Within r2SCAN+rVV10 shifted to the HSE06 gap, C<sub>10</sub>H<sub>8</sub>I<sub>2</sub>N<sub>2</sub>Pd (C2/c) is found to have an index of refraction at 589 nm for light polarized 26° from the c-axis of 1.79, a real part of the refractive index for E ∥ b at 589 nm of 2.40 and a RI at 589 nm (vibration direction 45° from a) of 2.46.
Within r2SCAN, a (001)-oriented La<sub>5</sub>Ru<sub>2</sub> surface (C2/c) (terminated by half a plane of La, with La and La beneath) is found to have an isotropic part of the surface stress tensor (positive for tension) of 0.7 N/m.
Within r2SCAN+rVV10, Ca<sub>3</sub>SnBi<sub>4</sub> (Pmn2<sub>1</sub>) is found to have an average QTAIM charge of Ca of 1.36 e, an average QTAIM charge of Sn of -0.29 e and an average QTAIM charge of Bi of -0.95 e.
Within r2SCAN, Zn<sub>3</sub>(BO<sub>3</sub>)(PO<sub>4</sub>) (Cm) is found to have a calculated E<sub>g</sub> (direct) of 4.07 eV.
Within r2SCAN+U, Cs<sub>2</sub>CuF<sub>4</sub> (Cmce) is found to have an E<sub>VBM</sub> − E<sub>VBM</sub>(opposite spin) of 0.25 eV and an onset of opposite-spin states above the bottom of the conduction band of 2.30 eV.
Within HSE06, a random substitutional alloy of Ga<sub>0.244</sub>Al<sub>0.756</sub>Sb (F-43m) is found to have a calculated band gap with SOC of 1.45 eV, a calculated E<sub>g</sub> (direct) of 1.84 eV and a calculated E<sub>g</sub> bowing factor of 0.04 eV.
Within r2SCAN, Ti<sub>6</sub>Al<sub>2</sub>P (P-62m) (remark: metallic, and in good metals electrons carry most of the heat) is found to have a κ<sub>el</sub> at 300 K from the Wiedemann–Franz relation of 20 W m-1 K-1, a Pugh's ductility index (B/G) of 1.73, a compressional wave velocity of 7.45 km s⁻¹, a speed of sound (transverse waves) of 4.25 km s⁻¹, a mean sound velocity v<sub>m</sub> of 4.73 km s⁻¹, a Debye temperature θ<sub>D</sub> of 557 K and an amorphous limit of the lattice thermal conductivity of 1.4 W m-1 K-1.
PaOSI (R3m) was studied in r2SCAN+rVV10, where its calculated E<sub>g</sub> (direct) equals 1.12 eV and its calculated band gap with SOC equals 0.47 eV.
Holes in Bi2S6O21 (P-1) was studied in r2SCAN with spin–orbit coupling (remark: The holes are so heavy that they may hop rather than move in bands, which the calculation assumes), where its peak τ-scaled power factor σS²/τ at 300 K equals 0.74 ×10¹⁰ W/(m K² s), its peak τ-scaled power factor σS²/τ at 600 K equals 1.3 ×10¹⁰ W/(m K² s) and its peak τ-scaled power factor σS²/τ at 900 K equals 1.6 ×10¹⁰ W/(m K² s).
Within PET-OMat-S (machine-learned potential), cubic Ni<sub>4</sub>N ((001)-plane biaxial strain: -1.6%) is found to have a mean atomic volume of 10.1 Å³ per atom.
Y<sub>3</sub>Sc<sub>3</sub>P<sub>2</sub>As<sub>3</sub>Sb (Cm) was studied in HSE12s, where its mean atomic volume equals 22.8 Å³ per atom.
FeZnPb2O6 (R3) (-1.5% uniaxial strain along [0001]) was studied in SOGGA, where its DOS near E<sub>F</sub> (about ±0.2 eV) equals 0.249 states/eV per atom, its spin polarization near E<sub>F</sub> equals -42.15 % and its largest local magnetic moment (spin contribution) equals 3.705 Bohr magnetons.
ordered Sr<sub>0.5</sub>Ca<sub>0.5</sub>ZnF<sub>4</sub> (I-4) was studied in r2SCAN, where its highest polar LO phonon frequency equals 512 1/cm.
SnC2O4 (C2/c) was studied in HSE06+BSE, where its binding energy E<sub>b</sub> of the lowest-energy direct exciton equals 1.584 eV.
Within HSE06, FeB (P-6m2) ((11-20)-plane biaxial strain: +1.5%) is found to have a DOS near E<sub>F</sub> (about ±0.2 eV) of 0.275 states/eV per atom, a ⟨v<sub>F</sub>⟩ of 5.642 10⁵ m/s, an elastic strain energy of 7.596 meV atom⁻¹ and an average in-plane stress (σ<sub>xx</sub> + σ<sub>yy</sub>)/2 (tensile > 0) of 10.21 GPa.
Within r2SCAN+U+rVV10, TlMoBr<sub>5</sub> (P-1) is found to have an abs(m<sub>spin</sub>) on Mo (SOC) of 1.65 Bohr magnetons and a total spin magnetization with SOC of 2.00 μB per formula unit.
A C substitutional on As in In<sub>2</sub>AlAs<sub>3</sub> (I-4m2) (4f site at (0, 0.5, 0.57)) was studied in r2SCAN+rVV10 with HSE06 band edges, where its (−/0) defect level above the top of the valence band equals 0.03 eV and its (−/0) defect level below the bottom of the conduction band equals 1.09 eV.
Ba<sub>2</sub>NbN<sub>3</sub> (C2/c) was studied in r2SCAN, where its bulk modulus equals 67 GPa.
Within r2SCAN, PtAgAu3 (C2/c) is found to have a 450 nm reflectance of 53 %, a 550 nm reflectance of 56 %, a 633 nm reflectance of 59 % and a 650 nm reflectance of 60 %.
Conduction-band electrons in Ba<sub>2</sub>LaTaO<sub>6</sub> (R-3) was studied in r2SCAN with spin–orbit coupling, where its peak τ-scaled power factor σS²/τ at 300 K equals 30 ×10¹⁰ W/(m K² s), its peak τ-scaled power factor σS²/τ at 600 K equals 60 ×10¹⁰ W/(m K² s) and its peak τ-scaled power factor σS²/τ at 900 K equals 84 ×10¹⁰ W/(m K² s).
In experiments on unstrained GaN (wurtzite, P63mc), the static permittivity is 8.9. wurtzite GaN ((10-10)-plane biaxial strain: +3%) was studied in r2SCAN, where its low-frequency dielectric constant equals 10.7.
Within HISS, ordered AgIn<sub>0.5</sub>Al<sub>0.5</sub>SSe (P1) is found to have a lowest zone-center optical phonon frequency (negative if imaginary) of 38.76 1/cm.
Within r2SCAN, γ-Mg<sub>2</sub>SiO<sub>4</sub> (for T = 600 K) is found to have a median mean free path of heat carriers of 22 nm, a median speed of heat-carrying phonons of 5.8 km s⁻¹ and a median τ<sub>ph</sub> (heat carriers) of 3.3 ps.
A N substitutional on Se in Cd<sub>2</sub>ZnSe<sub>2</sub>S (Cmc2<sub>1</sub>) was studied in HSE06 (remark: further charges may be stable), where its (−/0) defect level above the top of the valence band equals 0.24 eV and its (−/0) defect level below the bottom of the conduction band equals 1.78 eV.
Within r2SCAN+U, CdFe3(CO3)4 (P1) is found to have a θ<sub>CW</sub> of -14 K.
a (100)-oriented La<sub>3</sub>NS<sub>3</sub> surface (Pnma) (LaS-terminated, with S beneath) was studied in r2SCAN, where its isotropic part of the surface stress tensor (positive for tension) equals 1.0 N/m.
Dy<sub>2</sub>OS<sub>2</sub> (Pnma) (for T = 600 K) was studied in r2SCAN, where its median v<sub>g</sub> (heat carriers, lowest-κ direction) equals 1.8 km s⁻¹ and its median lifetime of heat-carrying phonons along the direction of lowest thermal conductivity equals 15 ps.
Within PBEsol, Zr<sub>3</sub>N<sub>2</sub> (R-3m) (P = 3 GPa) (remark: doubtful: the average over energy may be far from the value at the Fermi level itself, and can even change the other way) is found to have a DOS near E<sub>F</sub> (about ±0.2 eV) of 0.544 states/eV per atom.
As measured, KTaO3 (Pm-3m) has a smallest direct gap of 4.35 eV (single crystal, spectroscopic ellipsometry). KTaO<sub>3</sub> (Pm-3m) was studied in HSE06, where its calculated E<sub>g</sub> (direct) equals 4.23 eV.
Na<sub>4</sub>Li<sub>12</sub>In<sub>4</sub>GeTe<sub>12</sub> (I23) was studied in HSE06, where its net magnetic moment μ equals 0.00 μB/atom.
Sc3CuS (Cmcm) was studied in r2SCAN, where its main component V<sub>zz</sub> of the EFG tensor at Cu equals -4.61 ×10²¹ V/m², its η of the EFG at Cu equals 0.42, its modulus of the copper nuclear quadrupole coupling e²Qq/h equals 24.5 MHz, its highest pure quadrupole resonance frequency of copper equals 12.6 MHz, its main component V<sub>zz</sub> of the EFG tensor at S equals -0.48 ×10²¹ V/m² and its η of the EFG at S equals 0.01.
Within HSE06, C<sub>18</sub>H<sub>14</sub>N<sub>2</sub>O<sub>4</sub>S (P-1) is found to have a calculated bandgap of 3.94 eV.